Computed values

With PET-OMat-S (machine-learned potential), we obtain for CaLaPd2As2 (calcium lanthanum palladium arsenide) (P-3m1) (+3.6% uniaxial deformation along [11-20]) a V/N of 22.5 A^3/atom.
Calculations on Zn3Cd3SeTe5 (P3m1) (P = 1.5 GPa) with MACE-MPA-0 (machine-learned potential) yield a V/N of 31.1 A^3/atom.
Calculations on Mg6Pd5Cu intermetallic (Immm) with r2SCAN yield a V/N of 15.7 A^3/atom.
As measured, Sr3Ge2As4 (P21/c) has a volume of 27.21 Å³/atom (diffraction). Calculations on Sr3Ge2As4 (C2/c) with r²SCAN+rVV10 yield a V/N of 27.6 A^3/atom.
Calculations on Li2B2S7 (C2/c) with r2SCAN yield a V/N of 19.2 A^3/atom.
With r2SCAN, we obtain for Ag2MgSiTeSe3 (Cm) a V/N of 26.5 A^3/atom.
Calculations on Zr7ReN8 (zirconium rhenium nitride) (Fm-3m) with PBEsol yield a V/N of 11.5 A^3/atom.
With r2SCAN, we obtain for Al4CN2O (I-42m) (P = 6 GPa) a V/N of 10.5 A^3/atom.
Calculations on HfRhPt intermetallic (Imm2) with HSE06 (remark: doubtful: it relaxed to a cell whose proportions differ from the given one's by over 8%) yield a V/N of 16.7 A^3/atom.
Calculations on Pd5AgGa (P4/mmm) with r2SCAN yield a V/N of 15.9 A^3/atom.
Calculations on MnHgF2 (manganese mercury fluoride) (C2/m) with PBEsol yield a V/N of 18.7 A^3/atom.
Calculations on Sn6SiC (P3m1) with PET-MAD-S 1.6 (machine-learned potential) yield a V/N of 28.3 A^3/atom.